Calculated properties

Compound; Space group; Theory; Result; expt.
Mo2CuBiO8; P1; r²SCAN; "elastic tensor component C44 53.4 GPa; elastic tensor component C55 49.8 GPa; elastic tensor component C66 48.3 GPa; elastic tensor component C14 13.2 GPa; elastic tensor component C15 14.5 GPa; elastic tensor component C16 -8.3 GPa"; -
indium tantalate; I41md; r²SCAN; "hole eff. mass (ab plane) 1.9 m₀; effective hole mass along the crystallographic c axis 3.0 m₀"; -
Cu6Pd6Ca; C2/m; r²SCAN; DOS within ~0.4 eV of EF 0.334 states/eV per atom; -
Sn4C2AsSe; P-6m2; GAM; mean atomic volume 20.2 Å³ per atom; -
FeMo3S4; P-1; r²SCAN; "high-frequency edge of the phonon DOS 410 cm⁻¹; frequency of the uppermost LO branch as q → 0 410 cm⁻¹; ⟨ωph⟩ 249 cm⁻¹; Debye temperature from the mean lattice vibrational frequency 477 K; largest frequency gap in the phonon band structure 11 cm⁻¹; ZPVE 46.2 meV/atom"; -
Y4Ru3Pd; P4/mmm; r²SCAN; "phonon-induced electrical resistivity parallel to the basal plane at 300 K 7.500 μΩ-cm; phonon-limited resistivity along the c axis at 300 K 6.890 μΩ-cm; e-ph coupling constant 0.174; mean free path of electrons at 300 K 18.46 nm"; -
PtRhMnTi; F-43m; r²SCAN; "saturation magnetisation μ_0M_s 1.05 T; electron spin polarisation at εF -1 %"; -
AuY; Cmcm; r2SCAN+SOC; mean atomic volume 23.6 Å³ per atom; AuY (Pm-3m): volume 22.54 Å³/atom (diffraction)
Tl6I5Br; C2/m; r2SCAN shifted to the HSE06 gap with spin–orbit coupling; "calculated offset of the absorption onset above the band gap 0.10 eV; energy at which direct absorption first reaches 10 per micrometre 2.92 eV; coefficient of direct absorption for 589 nm light 0.00 per μm; ideal solar cell efficiency for a 0.5 μm thick absorber with direct absorption only 16.0 %"; -
Zr2HfN; Cmc21; r²SCAN; product of resistivity and electron mean free path along the least favourable axis 46.2 ×10⁻¹⁶ Ω m²; -
AlGaN2; P3m1; r2SCAN with the gap of HSE06, with independent particles; "extinction coefficient k of the film at 365 nm 0.00; Re(ñ) of the film at 365 nm 2.24"; -
NiMgSrGe2; I-4m2; r²SCAN; "EFG Vzz (Ge) -7.45 ×10²¹ V/m²; EFG asymmetry parameter η at the Ge site 0.94; Ge quadrupolar coupling magnitude 35.3 MHz; highest pure quadrupole resonance frequency of germanium 5.44 MHz"; -